Computed values

| Compound | Symmetry | Case | measured | Method | Result |
|---|---|---|---|---|---|
| tetragonal diiron boride | - | - | ordered moment 1.9 μB (tetragonal CuAl2-type, for Fe) | LDA | Fe spin moment 1.25 μB |
| calcium metaniobate | Pbam | - | CaNb2O6 (orthorhombic, Pbcn): density 4.78 g/cm³ (single crystal, X-ray density, X-ray diffraction) | r2SCAN | shear modulus G 60.3 GPa; modulus of elasticity 156 GPa; Poisson's ratio σ 0.29; calculated density 4.54 g/cm^3; K 115 GPa; universal elastic anisotropy index 0.78 |
| clinopyroxene CaNiGe2O6 | - | - | - | r2SCAN+U | Pugh's ratio B/G 2.06; compressional wave velocity 6.26 km/s; vt 3.40 km/s; average elastic wave velocity vm 3.79 km/s; Debye temperature TD 496 K; κph,min 1.4 W/m-K |
| Sr3AlSi3 | C2/m | - | - | r2SCAN | plasma frequency ωp 1.43 eV; root-mean-square Fermi velocity 2.93 ×10⁵ m/s; ρ0λ product 74.3 ×10⁻¹⁶ Ω m²; plasma frequency along the direction where it is lowest 1.13 eV; maximum plasma energy ħω_p 1.80 eV; product of resistivity and electron mean free path along the most favourable axis 48.4 ×10⁻¹⁶ Ω m² |
| B2NAs | P-4m2 | +1.6% uniaxial strain along [001] | - | r2SCAN | lowest zone-center optical phonon frequency (negative if imaginary) 328.1 cm-1 |
| La6SnBi2Te3 | C2/m | - | - | r2SCAN+rVV10 | product of resistivity and electron mean free path along the least favourable axis 30.8 ×10⁻¹⁶ Ω m² |
| La9Al3O2 | P-3m1 | - | - | r2SCAN | La–O nearest-neighbor distance 2.50 Å; La–Al nearest-neighbor distance 3.56 Å |
| CaFeAl3 | Pm-3m | - | - | r2SCAN | Fe–Al nearest-neighbor distance 2.27 Å; Ca–Al nearest-neighbor distance 3.22 Å |
| AlNb3(AsO4)6 | R3 | - | - | r2SCAN | elastic constant C11 94.4 GPa; elastic constant C12 5.1 GPa; elastic constant C13 24.8 GPa; elastic constant C33 53.5 GPa; elastic constant C44 31.5 GPa; elastic constant C14 -4.1 GPa |
| Pm-3n V3Sb(111) on Fm-3m HfO2(111) | - | - | - | r2SCAN+rVV10 | shortest nearest-neighbour distance across the interface 1.97 Å; interface dipole barrier 0.12 eV |
| PdCr6S8 | R-3 | - | - | r2SCAN | mean-field ordering temperature 624 K; asymptotic Curie temperature -465 K |
| PuPd6Hg | P4/mmm | - | - | r2SCAN | electron occupation of the 5d subshell per mercury atom 9.9; band center ε_5d − EF of occupied Hg states -7.26 eV |